Calculated properties

Li$_{4}$Au$_{2}$InSn [P4/mmm] by DFT (r2SCAN) => volume per atom 16.4 Å^3/atom
ordered VGe$_{0.5}$Si$_{1.5}$ [P4mm] by DFT (r2SCAN) => shear modulus 132 GPa, Young modulus 315 GPa
Rb$_{4}$SrCd$_{3}$F$_{12}$ [Im$\bar{3}$m] by DFT (r2SCAN) => splitting of the top two valence bands 0.41 eV
SrLaAgS$_{3}$ [Cmcm] by r2SCAN+rVV10 => avg. Bader vol. (Ag) 19.5 Å^3, avg. Bader vol. (Sr) 19.5 Å^3, avg. Bader vol. (La) 20.4 Å^3, avg. Bader vol. (S) 29.3 Å^3
Hf$_{2}$TiSiO$_{8}$ [P2/m] by hybrid DFT (HSE06) => calculated minimum direct band gap 3.835 eV
Cs2PSe5 [P-1] by r2SCAN+rVV10 => EFG tensor eigenvalue V$_{zz}$ for P 3.23 ×10²¹ V/m², asymmetry parameter of the electric field gradient at P 0.47
CaHfO3 [I4/mcm] by DFT (r2SCAN) => ΔE$_{hull}$ 64 meV/atom, cohesive energy of the solid 6.98 eV per atom, density 6.84 g/cm3, spin-orbit-corrected formation energy per atom -3.588 eV per atom [experimental value: CaHfO3 (Pnma): formation enthalpy -433 kcal/mol, or -3.755 eV/atom (298 K)]
Mn$_{2}$CuGa (111) surface [P4/mmm] by DFT (r2SCAN) => vacuum work function 4.43 eV
HfNb2Au6 [R-3m] by DFT (r2SCAN) => Hf 5d partial density of states at the Fermi level per eV per Hf atom 0.70, Nb 4d partial density of states at the Fermi level per eV per Nb atom 0.75, Au 5d partial density of states at the Fermi level per eV per Au atom 0.067
Hf$_{5}$NiSn$_{3}$ (0001) surface [P6$_{3}$/mcm], spin-unpolarized by DFT (PBEsol) (remark: perhaps lowered by a distortion) => specific surface energy 1.69 J/m2
Bi2AsS2 [C2/m] by r2SCAN+rVV10 (remark: without LO-TO splitting) => top zone-centre optical mode 290 1/cm
Mn$_{3}$Sn [Fm$\bar{3}$m], [001] axis strained uniaxially by -1.5% by hybrid DFT (HSE06) (remark: not the ground state) => calculated E$_{g}$ 0.00 eV [experimental value: unstrained Mn3Sn (P63/mmc): band gap 0 eV (a metal, no gap)]
BaLa$_{4}$Cu$_{5}$O$_{12}$ [P4/m] by DFT (r2SCAN) => m*$_{DOS}$ (electrons) 1.2 m0, effective DOS N$_{c}$ (T = 300 K) 3.1e+19 cm⁻³, separation between the lowest conduction band and the next one of the same spin 0.37 eV, m$_{h}$* 1.1 m0, valence band DOS mass 4.6 m0, effective density of states in the valence band at 300 K 2.5e+20 cm⁻³
LiLaF$_{4}$ [I4$_{1}$/a] by DFT (r2SCAN) => volume per atom 13.7 Å^3/atom
copper selenophosphate [P$\bar{4}$3m] by DFT (r2SCAN) => volume per atom 20.5 Å^3/atom [experimental value: Cu3PSe4 (Pmn21): volume 20.39 Å³/atom (diffraction)]
FeB-type manganese monoboride [Pnma] by DFT (r2SCAN) => highest phonon frequency ω$_{max}$ 782 1/cm, phonon band centre 437 1/cm, Debye temperature Θ$_{D}$ based on the mean phonon frequency ⟨ω⟩ 838 K, largest phonon band gap 144 1/cm, zero-point energy (ZPE) 81.2 meV/atom, heat capacity per unit mass at constant volume and 298 K 0.526 kJ/(kg K) [experimental value: Debye temperature 356 K (calorimetric, low-temperature specific heat)]